DFT results

1. S5 Se1 Sr6 in C2/m, electron transport: r2SCAN+SOC highest power factor over relaxation time (300 K) 10 ×10¹⁰ W/(m K² s), highest power factor over relaxation time (600 K) 28 ×10¹⁰ W/(m K² s), highest power factor over relaxation time (900 K) 49 ×10¹⁰ W/(m K² s)
2. Mg1 O8 S2 Sr1 in R-3: SevenNet-l3i5 (machine-learned potential) volume 12 Å³ per atom
3. 3C-silicon carbide in F-43m, C(Si)–O(C) center: r2SCAN lowest energy found relative to the nearest pair (charge +2, 3.61 Å apart) 1.47 eV
4. C6 Cr21 Fe2 in Fm-3m: r2SCAN log moment slope with log volume 3.81, hydrostatic bulk modulus 236 GPa
5. Ga2O3 in Ia-3, at 6 GPa: PBEsol (remark: without LO-TO splitting) highest zone-center phonon frequency 722 cm⁻¹ [lab value: Ga2O3 (beta (monoclinic), C2/m) at ambient pressure: highest zone-centre phonon 766.2 cm⁻¹ (single crystal, Raman spectroscopy)]
6. Cu2 Ga1 In1 O4 in P-3m1, Mg(Cu), in the growth that favours it most: r2SCAN with HSE06 band edges formation energy with Fermi level at valence band top (charge +1) 1.28 eV, formation energy with Fermi level at valence band top (charge 0) 3.07 eV
7. Ca1 Ir1 O6 V1 in C2/c: r2SCAN formation energy -2.0 eV per atom
8. As3 Sb1 Se6 in P2_1/m, +0.8% uniaxial strain along [100]: MN15 calculated smallest direct gap 2.506 eV
9. Al1 Pt2 Sc2 in Immm, on the lattice of Sc2Co2Al: PET-OMat-S (machine-learned potential) bulk modulus 241 GPa
10. VTiSi4 in F222: SevenNet-l3i5 (machine-learned potential) formation energy -0.5 eV per atom
11. Mo3Ru2N in P4132: r2SCAN volume 13 Å³ per atom
12. Ag1 S1 Te1 Y1(10-14) in R-3m, S-terminated, with Ag beneath: r2SCAN+rVV10 outer atoms move out from slab middle (S) 0.11 Å
13. rhombohedral RbSmO2(10-14) with a Ruddlesden-Popper Ba2ZrS4(110) overlayer: r2SCAN+rVV10 work of separation 0.82 J/m², shortest distance across 1.95 Å, interface dipole 2.56 eV
14. MnPd2Ag in P4/mmm: r2SCAN absorption of a small sphere in water (400 to 700 nm) 14 μm²/μm³, absorption of a small sphere in water (700 to 1350 nm) 4.3 μm²/μm³
15. N3 V1 Zn2 in Cmc2_1, Va(V): r2SCAN with HSE06 band edges emission width at 300 K (hole capture at charge +2) 0.55 eV
16. Zn12Sb5As3O24 in P1: LDA hole mass (harmonic mean over directions) 2.930 m_e
17. PbInN in P4/nmm: r2SCAN formation energy 0.5 eV per atom
18. Ca1 La2 Te2 in P4/mbm: r2SCAN+rVV10 field gradient Vzz (Ca) -3.07 ×10²¹ V/m², field gradient's asymmetry (Ca) 0.01, quadrupole coupling size (Ca) 3.03 MHz, highest NQR line (Ca) 0.648 MHz, field gradient Vzz (La) 6.17 ×10²¹ V/m², field gradient's asymmetry (La) 0.92
19. tetragonal Hf3Te2(001) on a sulvanite-type Cu3VSe4(100) substrate: r2SCAN+rVV10 with HSE06 band edges (remark: this method failed a lab check: a barrier's change between two metals on one substrate) electron barrier 0.97 eV, hole barrier 0.73 eV
20. Sn1 V2 in I4/mmm, +1% biaxial strain in the (100) plane: r2SCAN volume 16 Å³ per atom
21. Mg1 Pt2 Zn1 in I4/mmm: r2SCAN nearest neighbours (Mg–Pt) 2.70 Å, nearest neighbours (Pt–Zn) 2.70 Å
22. CaMgZnAl in F-43m: PET-MAD-S 1.6 (machine-learned potential) longitudinal speed of sound in a polycrystal 4.757 km/s, transverse speed of sound in a polycrystal 2.581 km/s, elastic Debye temperature 309.9 K
23. ZnO (zinc oxide) in P3m1: r2SCAN rms displacement at 298 K (Zn, c) 0.090 Å, rms displacement at 298 K (Zn, perpendicular to c) 0.088 Å, rms displacement at 298 K (O, c) 0.087 Å, rms displacement at 298 K (O, perpendicular to c) 0.085 Å
24. C4H17N8O4PS2 in P-1: r2SCAN+rVV10 mean electron effective mass 4.20 electron masses